{"formula": "BaAu3In4", "sg": "P4/mmm", "xc": "r²SCAN", "reflectance (450 nm) [%]": 60, "reflectance (550 nm) [%]": 64, "reflectance (633 nm) [%]": 70, "reflectance (650 nm) [%]": 70}
{"formula": "CdLi2SiTe4", "sg": "I-42m", "xc": "GGA-PBEsol", "lowest optical phonon at the zone centre (negative if imaginary) [cm⁻¹]": 37.65}
{"formula": "Sr₃C₆F₅", "sg": "No. 187", "xc": "r²SCAN", "bulk modulus [GPa]": 116}
{"formula": "SrAuScTe₃", "sg": "No. 11", "xc": "r²SCAN+rVV10 shifted to the HSE06 gap", "theoretical onset above band gap [eV]": 0.18, "onset of direct absorption at 10 per μm [eV]": 2.07, "direct absorption at 589 nm [per μm]": 11, "efficiency of an ideal solar cell 0.5 μm thick by direct absorption [%]": 17.1}
{"formula": "MgGa₂O₄", "sg": "No. 62", "xc": "HSE", "theoretical least direct gap [eV]": 4.95, "theoretical band gap with spin-orbit coupling [eV]": 4.86}
{"formula": "ScTi4In5", "sg": "P4/mmm", "xc": "GGA-PBEsol", "net moment [μB per atom]": 0.05}
{"formula": "C₁₄H₁₄Cl₂N₂OCd", "sg": "No. 2", "xc": "LDA", "theoretical band gap [eV]": 1.99}
{"formula": "SrAg₅", "sg": "No. 191", "xc": "r²SCAN", "strongest Raman line [cm-1]": 86}
{"formula": "CsPO₂N₂H₄", "sg": "No. 96", "xc": "r²SCAN", "powder d [pm/V]": 0.00, "largest d with pump and harmonic polarised alike [pm/V]": 0.00}
{"formula": "K₂MoO₃(C₂O₄)·H₂O", "sg": "No. 14", "xc": "r²SCAN+U+rVV10", "nearest neighbours (H–O) [Å]": 0.97, "nearest neighbours (C–O) [Å]": 1.23, "nearest neighbours (Mo–O) [Å]": 1.73, "nearest neighbours (K–O) [Å]": 2.72}
{"formula": "η-carbide-type W₃Fe₃N", "xc": "r²SCAN", "states at Fermi level with spin-orbit coupling [per eV per atom]": 0.78, "cohesive energy with spin-orbit coupling [eV/atom]": 5.95}
{"formula": "tetragonal zircon BiVO₄", "sg": "No. 141", "xc": "r²SCAN", "static permittivity": 50.8, "experiment": "BiVO4 (C2/c): static permittivity 68 (polycrystal, microwave measurement at 5 GHz)"}
{"formula": "MgZnSi", "sg": "Pnma", "xc": "r²SCAN", "states at the Fermi level [per eV per atom]": 0.22}
{"formula": "amorphous As₄₀Se₆₀", "case": "electrons trapped by the film itself", "xc": "HSE", "remark": "this method missed its lab check; a learned potential made the glass; only 2 of 6 sites gave a value", "standard deviation over sites of the vertical level above valence band (charge -2 to -1) [eV]": 0.02}
{"formula": "MoPd₄Pt₄", "sg": "No. 139", "xc": "r²SCAN", "remark": "metallic, and in good metals electrons carry most of the heat", "bulk over shear modulus": 2.97, "longitudinal sound speed [km/s]": 4.69, "transverse sound speed [km/s]": 2.26, "mean sound speed [km/s]": 2.54, "Debye temperature [K]": 307, "minimum lattice thermal conductivity [W/(m K)]": 0.84}
{"formula": "CoNiAl2", "sg": "Pmma", "case": "+1% biaxial strain in the (010) plane", "xc": "GGA-PBEsol", "density of states within about 0.2 eV of the Fermi level [states/eV per atom]": 0.526, "energy relative to the unstrained cell [meV/atom]": 1.396, "mean in-plane stress, positive in tension [GPa]": 2.513}
{"formula": "ordered Sc₂Hf₀.₅Zr₀.₅", "sg": "No. 15", "xc": "r²SCAN", "plasma frequency [eV]": 2.37, "rms Fermi velocity [×10⁵ m/s]": 2.31, "resistivity times mean free path [×10⁻¹⁶ Ω m²]": 21.6, "lowest plasma frequency [eV]": 1.77, "highest plasma frequency [eV]": 2.72, "resistivity times mean free path along best axis [×10⁻¹⁶ Ω m²]": 17.2}
{"formula": "InAl3Sb4", "sg": "P-43m", "xc": "r²SCAN+rVV10", "volume [Å³ per atom]": 30.4}
{"formula": "cobalt monogermanide (100) (C2/m) on top of Bi₁₂GeO₂₀(110) (I23)", "xc": "r²SCAN+rVV10", "shortest distance across [Å]": 1.87, "interface dipole [eV]": 0.77}
{"formula": "amorphous 85.7SiO₂–14.3B₂O₃ (mol%)", "xc": "r²SCAN+rVV10", "remark": "a learned potential made the glass; the cells have voids", "harmonic heat capacity (100 K) [J/(g K)]": 0.276, "harmonic heat capacity (150 K) [J/(g K)]": 0.425, "harmonic heat capacity (200 K) [J/(g K)]": 0.553, "harmonic heat capacity (250 K) [J/(g K)]": 0.664, "harmonic heat capacity (300 K) [J/(g K)]": 0.759, "harmonic heat capacity (400 K) [J/(g K)]": 0.909}
{"formula": "La4Si2O7S3", "sg": "I41/amd", "xc": "r²SCAN", "distance to the next valence band [eV]": 0.00}
{"formula": "RbTlSn₂Br₆", "sg": "No. 15", "xc": "r²SCAN+rVV10", "mean Bader charge (Rb) [e]": 0.86, "mean Bader charge (Tl) [e]": 0.70, "mean Bader charge (Sn) [e]": 1.12, "mean Bader charge (Br) [e]": -0.63}
{"formula": "Ti2Ge3Si", "sg": "C2221", "case": "at 600 K", "xc": "r²SCAN", "cubic forces at classical thermal displacements percent of harmonic": 21, "four phonon percent of heat carrying phonons scattering": 7, "tunnelling percent of conductivity": 7}
{"formula": "ZrTi₂InB", "sg": "No. 123", "xc": "r²SCAN", "field gradient Vzz (Zr) [×10²¹ V/m²]": -21.4, "field gradient's asymmetry (Zr)": 0.01, "quadrupole coupling size (Zr) [MHz]": 91.0, "highest NQR line (Zr) [MHz]": 27.3, "field gradient Vzz (Ti) [×10²¹ V/m²]": -12.7, "field gradient's asymmetry (Ti)": 0.05}